{"compound": "CaV2O6", "space_group": "C2/m", "experiment": "bulk modulus = 49.1 GPa (powder, high-pressure synchrotron X-ray diffraction)", "method": "r2SCAN+U", "bulk elastic modulus [GPa]": 34}
{"compound": "LiCr2B3", "space_group": "P6_3/mmc", "method": "DFT (r2SCAN)", "bulk elastic modulus [GPa]": 225}
{"compound": "diamond cubic Sn", "system": "at 6 gigapascals", "experiment": "Sn (diamond cubic (alpha), Fd-3m) at ambient pressure: bulk modulus = 43 GPa", "method": "DFT (PBEsol)", "bulk elastic modulus [GPa]": 69}
{"compound": "TaWCo6", "space_group": "P-6m2", "method": "DFT (PBEsol)", "bulk elastic modulus [GPa]": 295}